Simulation summary

Calculations on HfTi2N3 [No. 71] with r2SCAN meta-GGA yield a computed VBM–CBM gap of 0.0 eV. Calculations on BaSrHg [No. 107] with r2SCAN meta-GGA yield a computed VBM–CBM gap of 0.0 eV. With HSE06 hybrid DFT, we obtain for KMgSb [P4/nmm] a computed VBM–CBM gap of 1.9 eV. Calculations on KCuTe [P63/mmc] with DD-r2SCANH with spin-orbit coupling yield a computed VBM–CBM gap of 1.8 eV. Calculations on Hf2NbC2N [No. 156] (using the Hf2ZrC2N cell parameters) with DFT-LDA yield a computed VBM–CBM gap of 0.0 eV. Calculations on MgSnP [P4/nmm] with RPBE+D3 yield a computed VBM–CBM gap of 0.0 eV. With GFN1-xTB (tight binding), we obtain for GeSi4C5 [No. 156] (ε_biax = -0.5% in the (0001) plane) a computed VBM–CBM gap of 2.1 eV. Calculations on cubic Cs3AlF6 [Fm-3m] with HSE06 hybrid DFT yield a computed VBM–CBM gap of 8.6 eV. Calculations on CsTlO [No. 12] with r2SCAN+rVV10 yield a computed VBM–CBM gap of 1.8 eV. In experiments on bulk Sr2CuO3 (single-chain cuprate, Immm), the band gap is 1.5 eV. Calculations on a (0 1 0)-oriented Sr2CuO3 surface [No. 71] (8.0 Å thick) with PBE+D3(BJ) yield a computed VBM–CBM gap of 0.6 eV. Calculations on Fr2TeAt6 [No. 225] with HSE06 hybrid DFT yield a computed VBM–CBM gap of 1.2 eV. Calculations on Na4CaP6O18 [C2/c] with HSE06 hybrid DFT yield a computed VBM–CBM gap of 7.4 eV. With HSE06 hybrid DFT, we obtain for NaMnAs [No. 129] a computed VBM–CBM gap of 1.7 eV. When unstrained RbCl (rock salt, Fm-3m) is measured, the band gap is 8.5 eV (mostly low-temperature values). Calculations on RbCl [Pm-3m] (+3.6% uniaxial strain along [110], other dimensions held) with HSE06@PBE yield a computed VBM–CBM gap of 6.2 eV. Calculations on AgPt [No. 123] with vdW-DF-cx yield a computed VBM–CBM gap of 0.0 eV. Calculations on defect chalcopyrite ZnAl2Te4 with HSE06 hybrid DFT yield a computed VBM–CBM gap of 2.5 eV. Calculations on FrFeSn2O6 [No. 2] with r2SCAN+U yield a computed VBM–CBM gap of 2.6 eV. Calculations on Ag2ZnO2 [No. 92] with HSE06 hybrid DFT yield a computed VBM–CBM gap of 1.3 eV. When unstrained BP (F-43m) is measured, the band gap is 2.0 eV (298 K). Calculations on zinc-blende BP (ε_biax = -1.5% in the (001) plane) with GW (G0W0 from PBE) yield a computed VBM–CBM gap of 1.7 eV. In experiments on Ag2Te (P21/c), the band gap is 0.06 eV. Calculations on Ag2Te [Cmcm] (no spin) with HSE06 hybrid DFT yield a computed VBM–CBM gap of 1.2 eV. In the lab, InF3 (R-3c) shows a band gap of 8.2 eV. Calculations on InF3 [No. 167] with HSE06@PBE yield a computed VBM–CBM gap of 6.3 eV. Calculations on AlBNAs [No. 160] (ε_biax = +1.6% in the (10-10) plane) with r2SCAN meta-GGA yield a computed VBM–CBM gap of 0.4 eV. As measured, CuScO2 (phase not stated) has an optical gap of 3.3 eV. Calculations on 2H-CuScO2 with revPBE yield a computed VBM–CBM gap of 2.4 eV. With DFT-LDA, we obtain for Ga5AlN6 [No. 8] (-2.4% [010] uniaxial strain) a computed VBM–CBM gap of 2.1 eV.